When Ga2AuIrBa [P4/mmm, tetragonal] is calculated with r²SCAN, the permittivity at 633 nm (ε1) is 14 and the permittivity at 633 nm (ε2) is 10.
We ran r²SCAN on Be4Zn4S7Se [P3m1] and found that its lowest optical phonon at the zone centre (negative if imaginary) is 41.06 cm⁻¹, its mean electronic relative permittivity is 5.249, its long-wavelength refractive index (mean over directions) is 2.291 and its birefringence (extraordinary less ordinary index) is 0.041.
When AlY2B2 [Cmmm, orthorhombic] is calculated with r²SCAN, the field gradient Vzz (Y) is 1.54 ×10²¹ V/m², the field gradient's asymmetry (Y) is 0.96, the field gradient Vzz (Al) is 1.03 ×10²¹ V/m², the field gradient's asymmetry (Al) is 0.86, the quadrupole coupling size (Al) is 3.66 MHz and the highest NQR line (Al) is 0.990 MHz.
When antiperovskite Ca3BiN [Pm-3m] is calculated with r2SCAN+SOC (remark: The undoped crystal's own electrons and holes change the coefficient by 10 μV/K or more up to 10¹⁸ per cm³ at 600 K and up to 10¹⁹ at 900 K, and the second set's often at heavier doping and lower temperature too. Those values hang on the gap, and on giving electrons and holes the same relaxation time. r2SCAN usually makes a gap too narrow. HSE06 gives these bands a gap of 0.63 eV), the undoped Seebeck coefficient (300 K) is 210 μV/K, the undoped Seebeck coefficient (600 K) is 109 μV/K and the undoped Seebeck coefficient (900 K) is 67 μV/K.
We ran r2SCAN with HSE06 band edges on a C substitutional on N (C_N) in AlCa3N3 [P2_1/c, monoclinic] (site multiplicity 4, Wyckoff letter e, coordinates 0.26 0.62 0.53) and found that its zero phonon line (electron capture at charge 0) is 1.93 eV, its relaxation energy (electron capture at charge 0) is 0.56 eV, its mean phonon energy (electron capture at charge 0) is 58 meV, its lower bound on the Huang Rhys factor (electron capture at charge 0) is 9.7, its classical barrier to nonradiative capture (electron capture at charge 0) is 0.85 eV and its emission peak if radiative (electron capture at charge 0) is 1.37 eV.
Experiment gives BiFeO3 (R3c) a C44 of 40 GPa (by acoustic pump-probe spectroscopy, on a single crystal). We ran LAK on rhombohedral bismuth ferrite [R3c, rhombohedral] and found that its elastic constant C33 is 141 GPa, its elastic constant C44 is 21.8 GPa and its elastic constant C66 is 55.8 GPa.
We ran r²SCAN on Ga2ZnLa3 [P-3m1, trigonal] and found that its root-mean-square Fermi velocity is 3.15 10⁵ m/s, its plasma frequency along a is 2.86 eV, its plasma frequency along b is 2.86 eV and its plasma frequency along c is 2.98 eV.
When C15H9ClN4O [P-1, triclinic] is calculated with HSE, the theoretical band gap is 2.7 eV.
When ZnMgSi2P4 [I-4, tetragonal] is calculated with r²SCAN, the powder d is 41.0 pm/V, the largest d with pump and harmonic polarised alike is 56.1 pm/V and the Miller ratio is 0.093 pm/V.
When MgHgO2 [R-3m] (at 4 GPa) is calculated with HSE (remark: doubtful: two programs disagree under PBEsol), the mean distance to the nearest neighbour is 2.003 Å.
We ran r2SCAN+D3(BJ) on Sb substituting for Se (site 3 of 4) in Hf5S4Se4Te2 [Cm] (1 in 8) and found that its substitution energy is 2.7 eV.
When hexagonal Nb3Te4(10-10) on a tetragonal Si3Ge(110) [diamond structure (100)] substrate is calculated with r2SCAN+rVV10, the shortest distance across is 2.53 Å and the interface dipole is -1.18 eV.
When CaAgZn2 [Cmcm] is calculated with r²SCAN, the bulk modulus is 60 GPa.
When Ta2YK3O8 [P-3m1, trigonal] is calculated with r²SCAN, the energy above hull is 59 meV/atom, the cohesive energy is 6.14 eV/atom, the density is 4.71 g/cm³ and the formation energy with spin-orbit coupling is -2.902 eV/atom.
When MgAl2GeN4 [I-42m] is calculated with DD-RSH-CAM, the theoretical band gap is 5.4 eV.
We ran r2SCAN+rVV10 on C16H15N3O4 [P-1] and found that its volume is 9 Å³/atom.
We ran DD-RSH-CAM on a F substitutional on Se (F_Se) in CdAg2GeTeSe3 [Cm, monoclinic] (Wyck. 2a, frac. coords. 0.85 0 0.71) and found that its transition level above valence band (+1/0) is 0.91 eV and its transition level below conduction band (+1/0) is 0.01 eV.
When CrSn3P6O24 [R3, rhombohedral] is calculated with r²SCAN, the field gradient Vzz (Cr) is -0.22 ×10²¹ V/m², the field gradient's asymmetry (Cr) is 0.00, the quadrupole coupling size (Cr) is 0.812 MHz and the highest NQR line (Cr) is 0.406 MHz.
When La4AlGa3 [Cm] (-2% biaxial strain in the (001) plane) is calculated with GGA-PBEsol, the volume is 26 Å³/atom.
When orthorhombic antiperovskite Ca3GeO [Pnma, orthorhombic] is calculated with r²SCAN, the highest mode slope is 8.1 cm-1/GPa, the highest mode Gruneisen parameter is 1.18, the least Gruneisen parameter of modes from 50 cm-1 is -0.1 and the bulk modulus is 63 GPa.
When AlCaSi(110) [I4_1md, tetragonal] (13.4 Å thick) is calculated with r²SCAN, the surface energy is 0.9 J/m2.
We ran r²SCAN on ZrCuAu2Te4 [Fmm2, orthorhombic] and found that its density of states within about 0.4 eV of the Fermi level is 0.588 states/eV per atom.
We ran r2SCAN+rVV10 with HSE06 band edges on a cubic SiGe(110)/cubic GaAs(110) stack and found that its valence offset (film less substrate) is 0.217 eV and its conduction offset (film less substrate) is -0.0811 eV.
When low-temperature 2H-barium manganite (300 K) is calculated with r2SCAN+U, the frequency below which heat is carried (50%) is 234 cm-1 and the frequency below which heat is carried (90%) is 421 cm-1.